| crystal | space group | case | method | result | experiment |
|---|---|---|---|---|---|
| Bi2Sb4Te7Se2 | P-3m1, trigonal | - | r²SCAN+D4 | density 6.71 g/cm³; energy above competing phases 17 meV/atom | - |
| FeCrO3 | R3c | - | r2SCAN meta-GGA | computed least direct gap 1.39 eV | FeCrO3 (alloy, R-3c): band gap = 1.67 eV (diffuse reflectance at room temperature) |
| hexagonal tungsten carbide | - | +2.4% uniaxial strain along [0001], other dimensions held | DFT (PBEsol) | resistivity times mean free path, ρλ (along c) 24.75 10⁻¹⁶ Ω m²; energy relative to the unstrained cell 17.37 meV/atom; uniaxial stress, positive in tension 21.96 GPa | - |
| Pd2V3TeS6 | P-62m | - | PBEsol+DMFT at 600 K with a fixed double counting, paramagnetic | paramagnet's gap by DMFT 0.0 eV; mass enhancement by DMFT 1.3; electronic heat capacity coefficient γ by DMFT, per formula unit 19.8 mJ/(mol K²); largest instantaneous local moment along one axis by DMFT 1.81 μB; paramagnet's largest lasting local moment along one axis by DMFT 0.2 μB | - |